Simulation summary

## hafnium molybdenum silicide HfMoSi (Pnma)
WC results
remark: doubtful: it includes the strain energy of another functional's geometry
energy of formation: -0.74 eV/atom

## samarium chromium germanide SmCrGe₃ (P6₃/mmc)
DFT-r2SCAN results
resistivity times mean free path along worst axis: 106 ×10⁻¹⁶ Ω m²

## alpha-Ca₂P₂O₇
DFT-r2SCAN results
volume: 13.0 Å³/atom
expt.: Ca2P2O7 (P41): volume = 12.27 Å³/atom (diffraction)

## calcium silver tin sulfide CaAg₂SnS₄ (I4̄2m)
r2SCAN and r2SCAN+rVV10 results
electronic permittivity: 5.69
ionic permittivity: 2.86
refractive index: 2.39
birefringence: 0.009
reflectance below the gap: 0.168
electronic polarisability: 29.3 Å³ per formula unit

## BN (P6₃/mmc), migration of the Au interstitial, hexagonal, 1+ charge state
DFT-r2SCAN results
migration barrier (within the (0 0 1) plane): 0.24 eV

## Pd9PtZn2 (P4/mmm)
DFT-r2SCAN results
volume: 14.7 Å³/atom

## K4AgNp3O12 (Im-3m)
DFT-r2SCAN results
theoretical band gap: 0.53 eV

## Ca₆P₂N (P2₁/c)
r2SCAN+rVV10 results
site moments (P): 0.03 μB